Simulation summary

calcium selenate (CaSeO4) in #64 by DD-r2SCANH → theoretical widest gap in the density of states around EF 8.245 eV, theoretical HOMO-LUMO gap 8.245 eV
SrYGa3 in Cmcm by r2SCAN → K0 58 GPa
Na2BaGeSb2(PO4)6 in C2/m by r2SCAN → density 3.74 g/cm3, cohesive energy (E_coh) 5.09 eV atom⁻¹
Cs2SrMgBi2 in P-4m2 by HSE06 → lowest q = 0 optical phonon frequency ν_opt (minus sign if imaginary) 38.91 cm-1
C4H8Cl2GeO2 in #15, conduction-band electrons by r2SCAN + SOC → 900 K Seebeck coefficient when doped to 1e+18 carriers per cubic centimeter -750 uV/K, 900 K Seebeck coefficient when doped to 1e+19 carriers per cubic centimeter -551 uV/K, 900 K Seebeck coefficient when doped to 1e+20 carriers per cubic centimeter -354 uV/K, 900 K Seebeck coefficient when doped to 1e+21 carriers per cubic centimeter -162 uV/K
AlIn5 in #12, on the lattice of In5Sn by HSE12s → DOS within ~0.2 eV of EF 0.455 states/eV per atom
Mo7Ta in #47 by r2SCAN → average volume per atom 16 Å³ per atom
(102) NbZr surface in #129, slab: large by r2SCAN → F adsorption energy (r2SCAN) -2.984 eV
O2RbSc in #129 by LAK → average volume per atom 18 Å³ per atom [experiment: O2RbSc (P63/mmc): volume = 14.63 Å³/atom (diffraction)]
Zn2GeSiP4 in I-4 by HSE06 → theoretical direct band gap 2.09 eV, density 3.76 g/cm3, signed distance to the hull of all other phases (positive above) 0 meV atom⁻¹
Ba3O7Ru2 in #65 by r2SCAN+rVV10 → bulk modulus B 75.2 GPa
F6PdRbSr in #74 by r2SCAN → E(VB) − E(VB−1) in the spin channel of the valence-band maximum 0.66 eV
N4Nb2TiZr in #25 by MACE-MPA-0 (machine-learned potential) → lowest q = 0 optical phonon frequency ν_opt (minus sign if imaginary) 146.1 cm-1
Au6MnZr in #12 by r2SCAN → K0 148 GPa
matlockite-type ClOPm by r2SCAN → shortest Pm–O distance 2.32 Å, shortest Pm–Cl distance 3.09 Å
Co5Al in Cmmm by r2SCAN → K0 188 GPa